tetragonal copper(II) oxide in P42/m; HSE06 hybrid DFT; bulk modulus K at the HSE06 level: 176 GPa; G_HSE06: 48 GPa; elastic modulus E at the HSE06 level: 132 GPa [observed: CuO (C2/c): shear modulus = 47 GPa (polycrystal, measured elastic data extrapolated to full density), Young's modulus = 125 GPa (polycrystal, measured elastic data extrapolated to full density)]
Mg2Al2Te2Se3 in P-3m1; HSE06+D3; bulk modulus K at the HSE06 level: 42.1 GPa; G_HSE06: 24 GPa; elastic modulus E at the HSE06 level: 60 GPa
HgCdTe2 in Pna21; HSE06+D3; bulk modulus K at the HSE06 level: 46 GPa; G_HSE06: 14 GPa; elastic modulus E at the HSE06 level: 39 GPa; average sound velocity: 1.6 km s⁻¹; minimum shear modulus: 11.8 GPa